Compound  Symmetry  System  experiment  Functional  Sommerfeld parameter γ [mJ/(mol K²)]
Ti3SnC  Pm-3m  -  -  PBEsol+DMFT  13.005
hexagonal iron monogermanide (FeGe)  #191  +0.8% uniaxial strain along [11-20]  FeGe (P213): Sommerfeld coefficient 10.6 mJ/(mol K²) (at low temperatures, from the heat capacity, on single crystals)  PBEsol+DMFT  40.08
Ti2P  P-62m  -  -  PBEsol+DMFT  7.887
CaFe2SiP  #107  -  -  PBEsol+DMFT  13.330
NbW2B6  #166  -  -  PBEsol+DMFT  7.056
RhPb2  #140  -  -  PBEsol+DMFT  4.104
CoNi2 (0001)  #164  12.0 Å film  -  PBEsol+DMFT  70.80
NbCo6Ti5  #65  at 4 GPa  -  PBEsol+DMFT  72.60
Mn4PdNi  #38  -  -  PBEsol+DMFT  26.370
titanium(III) phosphide (TiP)  #109  -  -  PBEsol+DMFT  6.576
Hf2VSe4Te2  #12  at 3 GPa  -  PBEsol+DMFT  52.083
Mo2RuNiSi2  #46  -  -  PBEsol+DMFT  17.982